1. (Nb0.75Fe0.25)2O5 in C2/c, No. 15, random substitutional alloy: HSE06 calculated band gap 1.85 eV
2. Sr2Pt3O9 in I23, No. 197: HSE06 calculated band gap 0.00 eV
3. Ag2ZnSiS4 in Pc: DD-RSH-CAM with spin-orbit coupling calculated band gap 3.53 eV [experimental value: band gap = 3.28 eV (monoclinic, direct)]
4. Sc3WO in Pm-3m, on the lattice of Sc3NbO: SCAN+rVV10 calculated band gap 0.00 eV
5. GaAl2N3 in Cm: DD-r2SCANH with spin-orbit coupling calculated band gap 5.51 eV [experimental value: GaAl2N3 (alloy, P63mc): band gap = 4.87 eV (film, optical transmittance and reflectance)]
6. Ta2NbSi2(100) in P4/mbm, No. 127, 6.7 Å thick film: PBEsol calculated band gap 0.00 eV
7. Bi2CN2O2 in P63/mmc, No. 194: HSE06 calculated band gap 2.80 eV
8. CdH4O2BrCl in Cm, No. 8, at the lattice parameters of MgH4O2BrCl: SOGGA11-X calculated band gap 6.21 eV
9. AgLa2C3O9F in P-6m2, No. 187: r2SCAN calculated band gap 3.56 eV
10. MgGa2Se3Te in C2, No. 5: SCAN0 calculated band gap 3.19 eV
11. Mg4Pd2Ag3 in P-3m1, (10-10) surface, 7.8 Å film: HSE06 calculated band gap 0.00 eV
12. Li3YAs2 in P-3m1, No. 164: HSE06 calculated band gap 0.69 eV